Calculated properties

When Hg4Br3Cl3I2 in Fmm2, #42 is calculated with r²SCAN+D3(BJ), the mean atomic volume is 32.8 Å³ per atom.
We ran r²SCAN+rVV10 on Rb4HI2Cl in P2/m, #10 and found that its mean atomic volume is 39.7 Å³ per atom.
We ran DFT-LDA on rock-salt CaO and found that its mean atomic volume is 13.1 Å³ per atom. In experiments on it, the volume is 13.92 Å³/atom (300 K, diffraction).
When Mo6Ni3GaN2 in R32 is calculated with r2SCAN meta-GGA, the mean atomic volume is 12.3 Å³ per atom.
When La4O4SeS2 in Amm2 is calculated with r2SCAN meta-GGA, the mean atomic volume is 20.6 Å³ per atom.
We ran r2SCAN meta-GGA on Ag2CdGeS4 in I-42m (+2% uniaxial strain along [100]) and found that its mean atomic volume is 23.1 Å³ per atom.
When TaNi5Zn4 in P4/mmm, #123 is calculated with r2SCAN meta-GGA, the mean atomic volume is 12.1 Å³ per atom.
We ran r²SCAN+rVV10 on Lu4Pd3 in I4/mmm, #139 and found that its mean atomic volume is 21.2 Å³ per atom.
When Pb3SnS4 in R-3m, #166 (at a pressure of 4 GPa) is calculated with r2SCAN meta-GGA, the mean atomic volume is 24.6 Å³ per atom.
When PbGe2SSe2 in Imm2 (at 4 GPa) is calculated with DFT-LDA, the mean atomic volume is 21.3 Å³ per atom.
When PbSiO4 in P222_1, #17 is calculated with MS1, the mean atomic volume is 18.3 Å³ per atom.
When ZrTiPt10P2 in I4/mmm, #139 is calculated with optPBE-vdW, the mean atomic volume is 16.1 Å³ per atom.
When TaMoRh2 in P4/mmm, #123 (1/1 superlattice) is calculated with r2SCAN meta-GGA, the mean atomic volume is 15.1 Å³ per atom.
We ran r²SCAN+rVV10 on K7O2ICl2 in I4/mmm, #139 and found that its mean atomic volume is 28.9 Å³ per atom.
We ran r²SCAN+rVV10 on La3GeN in Pm-3m, #221 and found that its mean atomic volume is 25.1 Å³ per atom.
When HfZrCGe in P-6m2, #187 is calculated with HSE12s, the mean atomic volume is 16.1 Å³ per atom.
We ran r²SCAN+rVV10 on MgIBr in P2_1/m, #11 and found that its mean atomic volume is 31.0 Å³ per atom.
We ran r²SCAN+U on CuNi2Ti3(PO4)6 in P1, #1 and found that its mean atomic volume is 11.9 Å³ per atom.
We ran rev-vdW-DF2 on Hf2NbTe6 in P-31c, #163 and found that its mean atomic volume is 28.3 Å³ per atom.
When Hf3Zr3PtSb2 in P-62m, #189 (-1% equibiaxial strain in (11-20)) is calculated with r2SCAN meta-GGA, the mean atomic volume is 21.3 Å³ per atom.
When La2Ir2Pt2P3 in I-4m2, #119 is calculated with r2SCAN meta-GGA, the mean atomic volume is 18.3 Å³ per atom.
We ran HSE06 hybrid DFT on La2Y2GePTe2 in P2/m, #10 and found that its mean atomic volume is 29.2 Å³ per atom.
We ran r²SCAN+rVV10 on KCaCl3 in Pm-3m, #221 and found that its mean atomic volume is 30.0 Å³ per atom.
When YAg3Al2 in Cmmm, #65 is calculated with r2SCAN meta-GGA, the mean atomic volume is 19.0 Å³ per atom.
We ran r2SCAN meta-GGA on ThNi2B2C in I4/mmm, #139 and found that its mean atomic volume is 11.4 Å³ per atom.
When K2Ba in P6_3/mmc, #194 is calculated with r²SCAN+rVV10, the mean atomic volume is 71.5 Å³ per atom.
We ran r2SCAN meta-GGA on Mg3Zn16AlO(OH)20F19 in P1 and found that its mean atomic volume is 8.8 Å³ per atom.
When ScPO4 in Cmmm, #65 is calculated with PET-OMAD-S (machine-learned potential), the mean atomic volume is 9.5 Å³ per atom. Experimentally, ScPO4 (I41/amd) has a volume of 10.43 Å³/atom (diffraction).
When Ru2IrPt2Au2 in Pnma, #62 is calculated with r2SCAN meta-GGA, the mean atomic volume is 15.2 Å³ per atom.
We ran r²SCAN+U on FeNpO4 in P2_1/c, #14 and found that its mean atomic volume is 12.9 Å³ per atom.
We ran HSE06 hybrid DFT on GdAu2Li in Fm-3m and found that its mean atomic volume is 20.8 Å³ per atom.
We ran r2SCAN meta-GGA on MnNb4Te4 in P4/m and found that its mean atomic volume is 31.4 Å³ per atom.